Simulation summary

Th3Ni5 (P-62m, no. 189) / DFT (r2SCAN) / average interband ε₂ between 800 and 2500 nm: 41
Sn4SiSe6 (Cc), 119Sn Mössbauer spectrum / r2SCAN+rVV10 / ⟨δ⟩ relative to CaSnO3 or SnO2: 3.52 mm/s
La4Ir2I3 (P-3m1, no. 164) / r2SCAN+rVV10 / bulk modulus B_0: 34 GPa
Ti5MnPt6 (Immm, no. 71) / DFT (r2SCAN) / shortest Ti–Pt distance: 2.76 Å / shortest Mn–Pt distance: 2.77 Å
Sc4GeSe2S (P2/m, no. 10) / DFT (r2SCAN) / shear modulus: 58.6 GPa / elastic modulus: 144 GPa / Poisson's ratio σ: 0.23 / theoretical density: 4.61 g/cm³ / bulk modulus (K): 87.5 GPa / universal anisotropy: 0.47
Li3Tl(NO3)4 (R32) / DFT (r2SCAN) / energy above hull (E_hull): 38 meV atom⁻¹ / cohesive energy (E_coh): 3.88 eV/atom / theoretical density: 3.43 g/cm³ / formation energy with SOC: -0.872 eV/atom
CuAgZn5 (P4/mmm, no. 123) / DFT (r2SCAN) / ρλ along the worst axis: 9.17 ×10⁻¹⁶ Ω m²
CaNi2Rh3 (P6/mmm, no. 191) / DFT (r2SCAN) / Drude plasma energy ħΩ_p: 4.97 eV / rms electron group velocity at E_F: 3.82 ×10⁵ m/s / product of resistivity and mean free path: 8.38 ×10⁻¹⁶ Ω m² / lowest plasma frequency ω_p: 4.27 eV / maximum plasma frequency: 5.29 eV / resistivity × MFP along the best axis: 8.01 ×10⁻¹⁶ Ω m²
CaScB4 (P6/mmm, no. 191) / DFT (r2SCAN) / ε_2^inter(0.5 eV): 1.7 / ε_2^inter(0.75 eV): 20 / ε_2^inter(1 eV): 21 / ε_2^inter(1.25 eV): 9.8 / ε_2^inter(1.5 eV): 7.3 / ε_2^inter(2 eV): 7.0
LiTl2VCl5 (Cmc21, no. 36) / r2SCAN+U+rVV10 / volume per atom: 25.0 Å3/atom
Ca2MnTaO6 (P21/m, no. 11) / r2SCAN+U / highest magnetic moment on any atom: 3.39 μB / saturation magnetisation μ_0M_s: 0.00 T / energy gain of the FM state over the most stable alternative spin configuration: -3 meV per magnetic atom
SrBi2Te4 (Cmcm, no. 63) / r2SCAN+rVV10 / conduction-band effective mass: 0.20 m0
Ti3TaC4 (Cmmm, no. 65) / DFT (r2SCAN) / frequency of the highest phonon mode: 776 cm⁻¹ / ⟨ω_ph⟩: 429 cm⁻¹ / Debye temperature from the mean phonon frequency: 823 K / widest gap in the phonon density of states: 82 cm⁻¹ / vibrational energy at 0 K: 79.8 meV atom⁻¹ / constant-volume specific heat capacity at 298 K: 0.373 kJ/(kg K)
C30H28N2O4S4 (P-1, no. 2) / r2SCAN+rVV10 / average Bader volume of C: 9.2 Å³ / average Bader volume of H: 6.6 Å³ / average Bader volume of O: 18.2 Å³ / average Bader volume of N: 11.6 Å³ / average Bader volume of S: 24.4 Å³
Mg6Pt5 (Cmmm, no. 65) / DFT (r2SCAN) / per-atom electron population of the occupied Pt(5d) states: 9.5 / mean energy of the filled platinum 5d states measured from the Fermi level: -3.30 eV
Sr2AuGa3 (Pmm2, no. 25) / DFT (r2SCAN) / average Bader volume of Sr: 20.2 Å³ / average Bader volume of Au: 33.1 Å³ / average Bader volume of Ga: 26.7 Å³
TiNb2AlC2 (P63/mmc) / PET-MAD-S 1.6 (machine-learned potential) / lowest zone-center optical phonon frequency (negative if imaginary): 76.75 cm⁻¹
RhSn4 (P3121, no. 152), at 1 gigapascals / DFT (r2SCAN) / cell length a: 6.805 Å / unit-cell edge length c: 8.624 Å / theoretical density: 8.322 g/cm³ / average distance from each atom to its closest neighbor: 2.754 Å / minimum first-shell distance around Rh: 2.721 Å / distance from Rh to its farthest first-shell neighbor: 2.846 Å; vs expt.: RhSn4 (P3121) at ambient pressure: a = 6.784, c = 8.616 Å (single crystal, 300 K, X-ray diffraction)
Sr2ZnIn2 (C2/m) / DFT (r2SCAN) / reflectance dip wavelength: 480 nm / reflectance at the dip: 50 %
GaB4P5 (R3m, no. 160) / r2SCAN-L / electronic density of states near the Fermi level (within about 0.4 eV): 0.070 states/eV per atom
La2RhCuAs2O2 (P-4m2, no. 115) / DFT (r2SCAN) / centroid of the La-projected phonon DOS: 128 cm⁻¹ / centroid of the Rh-projected phonon DOS: 131 cm⁻¹ / centroid of the Cu-projected phonon DOS: 125 cm⁻¹ / centroid of the As-projected phonon DOS: 158 cm⁻¹ / centroid of the O-projected phonon DOS: 353 cm⁻¹
La2Ir3CuSi4 (P-4m2, no. 115) / DFT (r2SCAN) / Re ε_r at 633 nm wavelength: -5.2 / imaginary part of the dielectric function at 633 nm: 12
ordered Hf0.25Ti0.75Se2 (P-3m1, no. 164) / DFT-LDA (remark: doubtful: it includes the strain energy of another functional's geometry) / mixing enthalpy with respect to P-3m1 HfSe2 and P-3m1 TiSe2: 13.37 meV atom⁻¹
NaSbTe2(100) surface (Fd-3m, no. 227) / r2SCAN+rVV10 / γ_surf: 0.31 J/m^2